Computed values

Compound, Symmetry, Case, Method, Remark, Result, expt.
ordered chalcopyrite ZnSnP2, -, "neutral Zn-site vacancy (V_{Zn}), zinc-rich environment", r2SCAN, -, E_f 3.29 eV, -
orthorhombic Ir1 La1 Ni4, No. 65, H interstitial defect (H_{i}), r2SCAN, -, single-atom hydrogen binding energy in the host 0.10 eV; change in cell volume induced by one extra hydrogen atom 3.1 Å3; net magnetic moment reduction caused by one added H atom 0.46 μB, -
hexagonal Lu, No. 194, -, r2SCAN+rVV10, -, bulk modulus B0 49 GPa, bulk modulus = 47.6 GPa (CRC handbook value)
Ni5SiP, P4/mmm, -, r2SCAN, -, cell volume per atom 10.9 A^3/atom, -
rhombohedral Au1 Ga3 Zr2, No. 166, (11-20)-plane biaxial strain: -1.2%, HSE06, -, computed bandgap 0.00 eV, -
orthorhombic Pb4 Ra1 S5, No. 71, -, HSE06, -, computed bandgap 1.58 eV, -
tetragonal Al1 Ca5 Zn2, No. 140, -, r2SCAN, -, electric field gradient Vzz at Zn -1.58 ×10²¹ V/m²; Zn NQCC (absolute value) 4.67 MHz; highest pure quadrupole resonance frequency of zinc 1.28 MHz; electric field gradient Vzz at Al 0.81 ×10²¹ V/m²; quadrupole asymmetry parameter for aluminum 0.00, -
wollastonite (CaSiO3), No. 2, -, the RPA on formation and cohesion (on r2SCAN's orbitals), -, cohesive energy E_coh from ACFDT-RPA 6.00 eV/atom; RPA energy of formation ΔEf -3.32 eV/atom, "formation enthalpy = -1635 kJ/mol (298 K, Kubaschewski's thermochemical tables)"
HfZrPdZn, P4mm, -, r2SCAN, -, magnetization M 0.00 μ_B/atom, -
tetragonal Ca3 Ga2 O12 Te2, No. 122, -, r2SCAN, -, shear modulus of elasticity 60 GPa; Young's modulus E 152 GPa, -
Sc4CuC2, Cmcm, -, r2SCAN, -, electric field gradient Vzz at Cu 2.53 ×10²¹ V/m²; quadrupole asymmetry parameter for copper 0.59; Cu NQCC (absolute value) 13.5 MHz; highest pure quadrupole resonance frequency of copper 7.12 MHz; electric field gradient Vzz at C 0.58 ×10²¹ V/m²; quadrupole asymmetry parameter for carbon 0.83, -
YScIrCu, F-43m, -, r2SCAN, -, computed Eg (with SOC) 0.00 eV, -
ScRu4ZnGa2, P4/mmm, -, r2SCAN, -, unscreened Drude plasma energy 5.07 eV; lowest of the three principal unscreened plasma energies 4.69 eV; lowest bulk plasmon energy 19.03 eV; −ε′/ε″ (633 nm) 0.05; solar absorptance αs (opaque) 41 %; luminous transmittance of a 10 nm thick film 37 %, -
tetragonal N1 V8, No. 136, isolated Ge solute atom, r2SCAN, it replaces V; with a chemical potential of -0.03 eV for the replaced atom, enthalpy of dissolution of the solute from its elemental form -0.99 eV, -
hexagonal B1 La1 Ni3 Pd1, No. 191, -, r2SCAN, -, electric field gradient Vzz at Ni 3.95 ×10²¹ V/m²; quadrupole asymmetry parameter for nickel 0.51; Ni NQCC (absolute value) 15.5 MHz; highest pure quadrupole resonance frequency of nickel 8.07 MHz; electric field gradient Vzz at Pd -8.63 ×10²¹ V/m²; quadrupole asymmetry parameter for palladium 0.00, -
SrPbTi2O6, P4/mmm, -, r2SCAN, -, magnetization M 0.00 μ_B/atom, -
orthorhombic Mo3 Nb1 Ta4, No. 47, -, r2SCAN, -, single-crystal elastic constant C11 336 GPa; single-crystal elastic constant C12 174 GPa; single-crystal elastic constant C13 162 GPa; single-crystal elastic constant C22 286 GPa; single-crystal elastic constant C23 209 GPa; single-crystal elastic constant C33 301 GPa, -
"crystalline W3Cr gate on ZrO2, with 4.5 O/nm² at the interface", -, -, r2SCAN, a learned potential made the glass, work function of the separated electrode 5.373 eV; unrelaxed W_sep 2.824 J/m^2, -
KAlBr4, Pnna, -, r2SCAN+rVV10, -, a-axis hole effective mass 1.4 m_e; hole mass along the b-axis 4.4 m_e; effective mass of holes in the c direction 6.8 m_e, -
hexagonal Nb3 Se4, No. 176, "(Nb_Se + Se_Nb) defect complex, charge: 0", r2SCAN, "ends as another defect, in which an exchanged atom lies far from the site that it was given", total energy change on exchanging the positions of two nearby atoms 6.74 eV, -
monoclinic Al2 Cs3 Sb3, No. 11, "Ba replacing Cs (Ba_{Cs}), at (0.96, 0.25, 0.6) on a 2e lattice site", HSE06, further charges may be stable, (+/0) thermodynamic transition level above the valence band edge 1.21 eV; (+/0) thermodynamic transition level below the conduction band edge 0.05 eV, -
tetragonal Na4CP2O7·2H2O, No. 81, -, r2SCAN+rVV10, -, formation energy -1.78 eV/atom, -
La2Cu5Zn, Cmcm, -, r2SCAN, -, reflectivity for light of wavelength 450 nm 51 %; reflectivity for light of wavelength 550 nm 55 %; reflectivity for light of wavelength 633 nm 65 %; reflectivity for light of wavelength 650 nm 66 %, -
ZrSiO4, I41/amd, P on Si's site next to a vacancy of Si, HSE06, the host may rearrange around P_Si–v_Si(+3); P_Si–v_Si(+3) has rearranged away from the named sites; P_Si–v_Si can rearrange into a lower defect; a lower state of P_Si–v_Si(+3) may be missing; v_Si(0) can rearrange into a lower defect; the host may rearrange around v_Si(0); v_Si can rearrange into a lower defect, "binding energy of the complex ((P_{Si}-V_{Si})^{3+} from P_{Si}^{+} + V_{Si}^{0} + 2 h⁺, isolated defects minus complex) 1.77 eV", -